DFT results

We ran DFT (PBEsol) on orthorhombic In₃TaO₄ (Imm2) (remark: doubtful) and found that its harmonic mean of the directional hole effective masses is 0.816 m_e.

When monoclinic CaFeAl₁₁ (C2/m) is calculated with r2SCAN meta-GGA (remark: metallic, and in good metals electrons carry most of the heat), the Pugh's ratio B/G is 1.84, the longitudinal acoustic velocity is 6.84 km s⁻¹, the transverse sound velocity is 3.84 km s⁻¹, the average sound speed v_avg is 4.28 km s⁻¹, the Debye characteristic temperature is 498 K and the κ_ph,min is 1.2 W/m·K.

When an O vacancy in cubic Ba₂GaNbO₆ (Fm3̄m) is calculated with DD-RSH-CAM, the double donor level (+1/+2) above E_v is 3.98 eV, the double donor level (+1/+2) below E_c is 1.86 eV, the donor level (0/+1) above E_v is 4.17 eV, the donor level (0/+1) below E_c is 1.67 eV, the acceptor level (−1/0) above E_v is 4.50 eV and the acceptor level (−1/0) below E_c is 1.34 eV.

We ran r²SCAN+rVV10 on MgSb4Te7 (P-3m1) and found that its density of states at the Fermi level with spin-orbit coupling is 0.003 per eV per atom.

When orthorhombic MgRhCuIn (Pmmm) is calculated with r2SCAN meta-GGA, the width of the hyperbolic frequency range is 0.00 eV and the mean interband ε″ (800–2500 nm) is 21.

When iridium is calculated with revTPSS, the magnetization M is 0.00 μ_B/atom.

When orthorhombic Y₂S₂Se (Imm2) is calculated with MACE-MPA-0+D3(BJ) (machine-learned potential), the mean atomic volume is 26.1 A^3/atom.

In experiments on Co (Fm-3m), the volume is 11.13 Å³/atom (291 K, diffraction). When rhombohedral cobalt (R3̄m) is calculated with DFT (PBEsol), the mean atomic volume is 10.4 A^3/atom.

When trigonal Ti₂Te₃ (P3̄1c) is calculated with r²SCAN+rVV10, the occupation n_3d per Ti atom is 2.9, the titanium 3d band centre (filled states only, Fermi level at zero) is -2.20 eV, the occupation n_5s per Te atom is 1.8, the tellurium 5s band centre (filled states only, Fermi level at zero) is -11.77 eV, the occupation n_5p per Te atom is 4.5 and the tellurium 5p band centre (filled states only, Fermi level at zero) is -3.44 eV.

When tetragonal Na₂CdSiSe₄ (I4̄) is calculated with PET-MAD-S 1.6 (machine-learned potential), the stiffness matrix element C44 is 13.76 GPa, the Poisson's ratio (Hill) is 0.372, the polycrystalline longitudinal sound velocity is 3.127 km s⁻¹, the S-wave velocity of the polycrystalline material is 1.410 km s⁻¹ and the elastic Debye temperature θ_D is 156.3 K.

We ran r2SCAN meta-GGA on the 189Os Mössbauer spectrum of BaCuOsO5 (C2/c) and found that its Os isomer shift relative to a ¹⁸⁹Ir source is -1.16 mm/s.

When saltonseaite (K3NaMnCl6) (R-3c) (at 300 K) is calculated with r²SCAN+U+rVV10, the frequency at which the normalised accumulated lattice thermal conductivity for 100 nm crystallites reaches 50% is 45 cm-1 and the frequency at which the normalised accumulated lattice thermal conductivity for 100 nm crystallites reaches 90% is 129 cm-1.